DFT results

When Nb3SiTe6 (Pnma) is measured, the volume is 25.47 Å³/atom (diffraction). When Nb$_{3}$SiTe$_{6}$ (#62) is calculated with r2SCAN+rVV10, the average volume per atom is 26 A^3/atom.